Q: What does r²SCAN+rVV10 give for monoclinic CsRbInCl3 (space group C2/m)?
A: The calculated least direct gap is 2.09 eV.

Task: estimate the hybrid DFT (HSE06) result for monoclinic BaW2O6 (space group C2/m).
Answer: calculated least direct gap 2.60 eV, calculated band gap with spin-orbit coupling 2.48 eV, density 7.35 g/cm³ and energy above competing phases 56 meV/atom

As measured, K2ZnS2 (Ibam) has an optical gap of 3.9 eV (powder, diffuse reflectance).
Task: estimate the hybrid DFT (HSE06) result for orthorhombic K2ZnS2 (space group Ibam).
Answer: calculated least direct gap 3.74 eV, density 2.60 g/cm³ and energy above competing phases -47 meV/atom

Q: What does hybrid DFT (HSE06) give for orthorhombic CeBeSc2N4 (space group Cmcm)?
A: The calculated least direct gap is 1.56 eV and the calculated band gap with spin-orbit coupling is 0.91 eV.